With r2SCAN, we obtain for alpha-Zr5Si4 an EPC constant λ of 0.36, a partial λ of the lowest three phonon branches relative to λ_tot of 4 %, a superconducting critical temperature T_c of 0.18 K, a superconducting critical temperature T_c (anisotropic calculation) of 0.20 K, a Tc (McMillan) of 0.21 K and a Tc (Allen-Dynes) of 0.21 K.
With HSE06, we obtain for the Np-Ni-Sn compound NpNi2Sn2 (I4/mmm) a calculated band gap E_g of 0.00 eV.
With r2SCAN, we obtain for the Hf-Ru-Ga compound Hf6Ru7Ga16 (Fm-3m) a Hf 5d PDOS per atom integrated over occupied states of 3.1, a centroid of the occupied Hf 5d PDOS (E_F = 0) of -2.59 eV, a Ru 4d PDOS per atom integrated over occupied states of 7.5, a centroid of the occupied Ru 4d PDOS (E_F = 0) of -2.50 eV, a Ga 4s PDOS per atom integrated over occupied states of 1.0 and a centroid of the occupied Ga 4s PDOS (E_F = 0) of -7.45 eV.
With r2SCAN, we obtain for the Mg-Au-Sn compound Mg4Au2Sn (R-3m) a reflectance dip wavelength of 650 nm and a reflectivity at the dip wavelength of 69 %.
With r2SCAN+rVV10 shifted to the HSE06 gap, we obtain for Cs4TcSiS6 (P1) a n_∞ of 2.06, a high-frequency dielectric constant of 4.24, a refractive index at a wavelength of 589 nm of 2.31, a Δn(λ → ∞) of 0.208, a refractive-index anisotropy at 589 nm of 0.206 and a direct absorption onset at α = 1 μm⁻¹ of 2.09 eV.
With HSE06, we obtain for NbSi (niobium silicide) (Pnma) an enthalpy of formation of -0.65 eV per atom.
Calculations on the Zr-Pd-Pt-Ga compound Zr2PdPtGa2 (P-6m2) with r2SCAN yield a zirconium electric field gradient (V_zz) of -3.40 ×10²¹ V/m², an EFG asymmetry parameter η at the Zr site of 0.02, a magnitude of the Zr quadrupole coupling constant of 14.5 MHz, a highest NQR transition frequency for Zr of 4.34 MHz, a palladium electric field gradient (V_zz) of 10.7 ×10²¹ V/m² and an EFG asymmetry parameter η at the Pd site of 0.01.
Calculations on the Ag-Ga-Al compound AgGaAl4 (P21/m) with r2SCAN yield a width of the photon-energy range with hyperbolic dispersion of 0.00 eV and a ⟨ε_2^inter⟩ (800–2500 nm) of 94.
With PBEsol, we obtain for the Ta-Ti-W compound Ta3Ti2W (Cmmm) a K_0 of 181 GPa.
Calculations on negative charge carriers (e⁻) in ZrTe5 (zirconium telluride) (Cmcm) with r2SCAN+SOC (remark: The undoped crystal's own electrons and holes change the coefficient by 10 μV/K or more up to 10¹⁹ per cm³ at 300 K, up to 10²⁰ at 600 K and up to 10²⁰ at 900 K, and the second set's often at heavier doping and lower temperature too. Those values hang on the gap, and on giving electrons and holes the same relaxation time. r2SCAN usually makes a gap too narrow. HSE06 gives these bands a gap of 0.07 eV) yield a Seebeck coefficient S at T = 600 K and doping concentration 1e+18 cm⁻³ of -57 μV/K, a Seebeck coefficient S at T = 600 K and doping concentration 1e+19 cm⁻³ of -95 μV/K, a Seebeck coefficient S at T = 600 K and doping concentration 1e+20 cm⁻³ of -213 μV/K and a Seebeck coefficient S at T = 600 K and doping concentration 1e+21 cm⁻³ of -95 μV/K.
With r2SCAN+U, we obtain for Ba8Mn8O23 (barium manganese oxide) (Amm2) a c-axis hole mass m_h,c of 8.4 m_e and a hole effective mass along b of 23 m_e.
Calculations on La2FeInO6 (lanthanum iron indium oxide) (P21/c) with r2SCAN+U yield an electron band mass of 26.00 m_e.
Calculations on the point defect V_Ge^0 (site 2 of 2) in ZrGe5N8 (I-4) (supercell size: 28 atoms) with r2SCAN (remark: doubtful: the cell, or its vacuum, may be too small for this result) yield an average displacement of first-nearest-neighbor atoms away from the defect site of 0.538 Å and a displacement d_max of the most displaced host atom of 1.149 Å.
Calculations on In2Se (indium selenide) (Cmcm) with r2SCAN+rVV10 yield a ρλ along the worst axis of 43.4 ×10⁻¹⁶ Ω m².
Calculations on the Co-Fe-Al-In compound Co6Fe3Al2In (Immm) (uniaxially strained by -2.25% along [100], zero transverse strain) with PBEsol yield a total magnetic moment per atom of 1.25 μB per atom.
Calculations on Na2YPuO6 (sodium yttrium plutonium oxide) (R3) with HSE06 yield a calculated smallest valence-to-conduction band separation at the same k-point of 3.34 eV.
With r2SCAN, we obtain for RhZn2 (Cmcm) a rhodium electric field gradient (V_zz) of -3.80 ×10²¹ V/m² and an EFG asymmetry parameter η at the Rh site of 0.71.
With r2SCAN+rVV10, we obtain for double perovskite LiLa2RuO6 a maximum local moment m_max of 1.54 μB, a magnetisation μ_0M of 0.00 T and an energy gain of the FM state over the most stable alternative spin configuration of -21 meV per magnetic atom. In the lab, it shows an ordered moment of 2.2 μB (powder, for Ru, neutron diffraction).
With HSE06, corrected for spin-orbit coupling, we obtain for Cs2SnP2Se6 (P21/c) a calculated smallest valence-to-conduction band separation at the same k-point of 2.81 eV. When it is measured, the band gap is 2.06 eV (monoclinic).
Calculations on the La-Co-Bi compound La4CoBi2 (I4/mmm) with r2SCAN+rVV10 yield a modulus of hydrostatic compression of 55.6 GPa.
With r2SCAN+rVV10, we obtain for TlPuSiS4 (P-1) (remark: One compound that might be among its lowest competing phases, Pu4Si3S12 (structure by analogy, space group R3c, with 38 atoms in its primitive cell), went uncalculated, so the energy above the hull may be too low) an energy above the convex hull of 0.0 meV atom⁻¹.
Calculations on ScNiRhSi2 (I-4m2) with r2SCAN yield a K_0 of 165 GPa.
Calculations on Mg8SnSi3O16 (Pm) with HSE06 yield a calculated band gap E_g of 5.37 eV.
Calculations on BaWO4 (I41/amd) with r2SCAN yield an electron band mass of 1.00 m_e.